Simulation summary

Crystal	Space group	System	Theory	Remark	Intrinsic resistivity at 300 K [μΩ-cm]	experiment
In2 Sc1 Y2	Immm, No. 71	-	DFT-r2SCAN	-	84.7	-
Hf1 Si4 W2 Zr1	Pm, No. 6	-	DFT-r2SCAN	doubtful	53.6	-
PtB	P-3m1	-	PBEsol + spin-orbit coupling	-	17.0	-
Ir1 Mo7	Pm$\bar{3}$, No. 200	-	DFT-r2SCAN	-	31.8	-
Fe4 Ge1	I4/m, No. 87	-	DFT-PBEsol	-	18.0	-
fluorite-type LuH$_{2}$	-	-	DFT-r2SCAN	-	13.7	resistivity = 9.3 μΩ cm (cubic fluorite, 295 K, four-probe resistivity)
Pt2 Sr1 Ti2	I4/mmm, No. 139	on the lattice of SrZr2Pt2	DFT-r2SCAN	-	31.3	-
As1 Cu1 Se1	Pmn2$_{1}$, No. 31	-	DFT-PBEsol	-	31.7	-
W3Ti	Ama2	-	DFT-r2SCAN	-	87.5	-
Ca2 Mg1 Pt2	Immm, No. 71	-	PBEsol + spin-orbit coupling	-	11.0	-
Cu2 Ge1 Si1 Sr1	I4mm, No. 107	on the lattice of SrAg2GeSi	DFT-PBEsol	-	18.1	-
Nb2 Pd1 Pt1	I4/mmm, No. 139	on the lattice of Nb2PtNi	DFT-r2SCAN	-	9.0	-
Ga1 Mg2 Rh4 Sn1	P4/mmm, No. 123	-	DFT-r2SCAN	-	4.2	-
ordered W$_{0.5}$Mo$_{1.5}$Nb	Amm2, No. 38	-	DFT-r2SCAN	-	4.6	-
C2 In1 Sn1 Zr4	P$\bar{6}$m2, No. 187	-	PBEsol + spin-orbit coupling	-	20.0	-
hexagonal Ni$_{3}$N	-	-	DFT-r2SCAN	-	29.0	Ni3N (hexagonal, P6322): resistivity = 75 μΩ cm